| crystal | space group | system | functional | remark | result | observed |
|---|---|---|---|---|---|---|
| Fe<sub>5</sub>Pt | P4/mmm | - | r²SCAN | - | average net Bader charge per Fe atom 0.17 e; average net Bader charge per Pt atom -0.86 e | - |
| CaY<sub>2</sub>Mg<sub>9</sub> | R-3m | - | r²SCAN | - | theoretical bandgap energy 0.00 eV | - |
| YHf3Fe8 | R3m | - | r²SCAN | - | EFG V<sub>zz</sub> (Y) -0.20 ×10²¹ V/m²; EFG asymmetry parameter η at the Y site 0.00 | - |
| TlSe-type thallium indium disulfide | - | - | r2SCAN+rVV10 shifted to the HSE06 gap | - | RI (long-wavelength limit) 2.70; ε<sub>∞</sub> 7.27; refractive index at 589 nm 2.95; long-wavelength birefringence 0.141; optical anisotropy Δn (589 nm) 0.117; direct absorption onset at α = 1 μm⁻¹ 2.78 eV | TlInS2 (C2/c): refractive index 2.58 (at 1100 nm, in the basal plane, 300 K, reflection and transmission), electronic permittivity 6.55 (in the basal plane, 300 K, Wemple-DiDomenico fit to the visible and near-infrared index) |
| TaMoCuPt | Pmmm | - | BEEF-vdW | - | formation energy -0.15 eV/atom | - |
| HfTiO4 | P21212 | - | HSE06 | - | theoretical minimum vertical gap between the valence and conduction bands 4.34 eV | - |
| Ta<sub>3</sub>Mo<sub>3</sub>C | P4/mmm | - | r²SCAN | - | mass density 13.39 g cm⁻³; energy relative to competing phases 47 meV/atom; cohesive energy E<sub>c</sub> 7.24 eV/atom; electronic DOS g(E<sub>F</sub>) 0.45 per eV per atom | - |
| GaAl<sub>3</sub>P<sub>3</sub>As | Pm | - | PBEsol | - | largest normal-mode wavenumber at the simulation cell's Brillouin-zone center 429.2 cm^-1 | - |
| amorphous SiC<sub>0.667</sub> (2.266 g/cm3) | - | - | r2SCAN+rVV10 | a learned potential made the glass | Cahill–Pohl κ<sub>min</sub> at 300 K 1.3 W/mK; Cahill-Pohl minimum thermal conductivity at high temperature 1.6 W/mK; longitudinal sound velocity v<sub>l</sub> 8.14 km s⁻¹; shear sound velocity 5.29 km s⁻¹ | - |
| V<sub>3</sub>Te<sub>4</sub> (20-1) | C2/m | top layer Te, then VTe | r²SCAN | - | outward displacement of the outermost Te atoms relative to the slab centre 0.07 Å | - |
| RbLaTa2O7 | P4/mmm | - | r²SCAN | - | ab-plane effective electron mass 0.38 mₑ | - |
| P4/nmm ZrSiSe(001) on Pm-3m KMgH3(100) | - | - | r2SCAN+rVV10 | this method failed a lab check: work of separation | ideal work of separation 0.22 J m⁻² | - |